We ran r²SCAN+rVV10 on C18H12CuN6S4 in P-1 and found that its Pugh ratio (K/G) is 2.80, its longitudinal sound velocity is 3.67 km/s, its vt is 1.81 km/s, its average elastic wave velocity vm is 2.03 km/s, its TD is 261 K and its κph,min is 0.76 W/(m·K).
When Pt5PbGe in P4/mmm is calculated with HISS, the density of electronic states g(E) within roughly 0.2 eV on either side of the Fermi level is 0.106 states/eV per atom, the G_VRH is 73.09 GPa, the aggregate Young's modulus Y (VRH) is 196.4 GPa, the C11 is 292.4 GPa, the C12 is 199.8 GPa and the C13 is 151.6 GPa.
When Co4Ir3 in I4/mmm is calculated with r2SCAN, the V/N is 12.5 Å³/atom.
We ran r2SCAN on CaSc2In2 in P4/mbm and found that its Ca 3d PDOS at EF (states/eV/Ca atom) is 0.25, its Sc 3d PDOS at EF (states/eV/Sc atom) is 0.79, its In 5s PDOS at EF (states/eV/In atom) is 0.035 and its In 5p PDOS at EF (states/eV/In atom) is 0.27.
We ran HSE06 on TlNpS2F in P2_1/m and found that its theoretical band gap is 2.10 eV.
When mobile holes (h⁺) in ReP3 in Pnma is calculated with r²SCAN + spin-orbit coupling (remark: The undoped crystal's own electrons and holes change the coefficient by 10 μV/K or more up to 10¹⁸ per cm³ at 300 K, up to 10²⁰ at 600 K and up to 10²⁰ at 900 K, and the second set's often at heavier doping and lower temperature too. Those values, of which some even have their sign reversed, hang on the gap, and on giving electrons and holes the same relaxation time. r2SCAN usually makes a gap too narrow), the (PF/τ)_max (300 K, abs(S) ≥ 100 μV/K) is 2.6 ×10¹⁰ W/(m K² s) and the (PF/τ)_max (600 K, abs(S) ≥ 100 μV/K) is 11 ×10¹⁰ W/(m K² s).
When SrGeI4 in C2/m is calculated with r²SCAN+rVV10, the valence-band density-of-states effective mass is 3.4 mₑ, the effective density of states at the valence band edge at 300 K is 1.6e+20 cm⁻³ and the energy separation between the two highest valence bands is 0.52 eV.
We ran PBEsol on In4N3As in Pmm2 and found that its formation energy is 0.08 eV atom⁻¹.
We ran r2SCAN on BaZn3(CO3)4 in R32 (remark: has imaginary modes) and found that its high-frequency dielectric constant is 3.06, its index of refraction is 1.75, its double refraction is 0.187, its electronic zero-frequency reflectivity R(0) is 0.074, its electronic contribution to the polarizability is 21.3 Å³ per formula unit and its maximum polar-mode LO frequency ωLO is 1608 cm^-1.
We ran r2SCAN on Sc2TiPd9 in P4/mmm and found that its V/N is 15.4 Å³/atom.
We ran HSE06 + spin-orbit coupling on Hg3BeSe4 in I-42m and found that its intrinsic Seebeck coefficient along the a axis at 600 K is -490 μV K⁻¹, its intrinsic Seebeck coefficient along the a axis at 900 K is -326 μV K⁻¹, its c-axis Seebeck coefficient αc (undoped, T = 600 K) is -459 μV K⁻¹ and its c-axis Seebeck coefficient αc (undoped, T = 900 K) is -296 μV K⁻¹.
We ran r2SCAN on TeO3 in Pnma and found that its V/N is 11.8 Å³/atom. When TeO3 (R-3c) is measured, the volume is 11.35 Å³/atom (diffraction).